Calculated properties

Task: estimate the DFT (r2SCAN) result for sibirskite (CaBO$_2$(OH)).
Answer: hydrostatic pressure coefficient of the energy gap 73.1 meV/GPa, theoretical hydrostatic deformation potential of the gap (dE_g/dlnV) -5.26 eV, theoretical direct band gap deformation potential ∂E$_g$,dir/∂ln V -5.29 eV and bulk modulus 72.0 GPa

Q: What does DFT (r2SCAN) give for Ag3Mg2RuO6 in C2/m?
A: The hydrostatic pressure coefficient of the energy gap is -6.0 meV/GPa, the theoretical hydrostatic deformation potential of the gap (dE_g/dlnV) is 0.73 eV, the theoretical direct band gap deformation potential ∂E$_g$,dir/∂ln V is 0.74 eV, the volume scaling exponent of the magnetic moment is 0.06 and the bulk modulus is 123 GPa.

Task: estimate the DFT (r2SCAN) result for Fr$_2$LiIr(CN)$_6$ in Fm$\bar{3}$m.
Answer: hydrostatic pressure coefficient of the energy gap 63.7 meV/GPa, theoretical hydrostatic deformation potential of the gap (dE_g/dlnV) -1.77 eV and bulk modulus 27.9 GPa

Q: What does r2SCAN+U give for ScAlV$_2$O$_6$ in P1?
A: The hydrostatic pressure coefficient of the energy gap is -8.0 meV/GPa, the theoretical hydrostatic deformation potential of the gap (dE_g/dlnV) is 1.74 eV, the theoretical direct band gap deformation potential ∂E$_g$,dir/∂ln V is 1.72 eV, the volume scaling exponent of the magnetic moment is 0.15 and the bulk modulus is 218 GPa.

Q: What does DFT (r2SCAN) give for Ba$_3$SnGe$_2$O$_8$ in P$\bar{3}$m1?
A: The hydrostatic pressure coefficient of the energy gap is -52.5 meV/GPa, the theoretical hydrostatic deformation potential of the gap (dE_g/dlnV) is 3.91 eV, the theoretical direct band gap deformation potential ∂E$_g$,dir/∂ln V is 1.77 eV and the bulk modulus is 74.5 GPa.

Task: estimate the r2SCAN+rVV10 result for TiF$_4$ in P2$_1$/c.
Answer: hydrostatic pressure coefficient of the energy gap -21.7 meV/GPa, theoretical hydrostatic deformation potential of the gap (dE_g/dlnV) 0.53 eV, theoretical direct band gap deformation potential ∂E$_g$,dir/∂ln V 0.63 eV and bulk modulus 24.5 GPa

Q: What does r2SCAN+U give for ScTi$_2$VO$_6$ in P1?
A: The hydrostatic pressure coefficient of the energy gap is -16.8 meV/GPa, the theoretical hydrostatic deformation potential of the gap (dE_g/dlnV) is 3.19 eV, the theoretical direct band gap deformation potential ∂E$_g$,dir/∂ln V is 2.18 eV, the volume scaling exponent of the magnetic moment is 0.37 and the bulk modulus is 190 GPa.

Q: What does DFT (r2SCAN) give for Ba$_2$CaSeO$_6$ in Fm$\bar{3}$m?
A: The hydrostatic pressure coefficient of the energy gap is 63.5 meV/GPa, the theoretical hydrostatic deformation potential of the gap (dE_g/dlnV) is -7.83 eV, the theoretical direct band gap deformation potential ∂E$_g$,dir/∂ln V is -7.83 eV and the bulk modulus is 123 GPa.

Task: estimate the r2SCAN+rVV10 result for β-Cd(OH)$_2$.
Answer: hydrostatic pressure coefficient of the energy gap 10.3 meV/GPa, theoretical hydrostatic deformation potential of the gap (dE_g/dlnV) -0.52 eV, theoretical direct band gap deformation potential ∂E$_g$,dir/∂ln V -2.42 eV and bulk modulus 50.6 GPa
As measured, it has a bulk modulus of 37.6 GPa (powder, 300 K, X-ray diffraction in a diamond anvil cell).

Task: estimate the r2SCAN+U result for Ag3FeF8 in P1.
Answer: hydrostatic pressure coefficient of the energy gap -92.9 meV/GPa, theoretical hydrostatic deformation potential of the gap (dE_g/dlnV) 2.63 eV, theoretical direct band gap deformation potential ∂E$_g$,dir/∂ln V 1.99 eV, volume scaling exponent of the magnetic moment 0.14 and bulk modulus 28.3 GPa

Q: What does DFT (r2SCAN) give for Ba$_3$Lu$_2$O$_6$ in I4/mmm?
A: The hydrostatic pressure coefficient of the energy gap is -1.1 meV/GPa, the theoretical hydrostatic deformation potential of the gap (dE_g/dlnV) is 0.10 eV, the theoretical direct band gap deformation potential ∂E$_g$,dir/∂ln V is -2.63 eV and the bulk modulus is 96.4 GPa.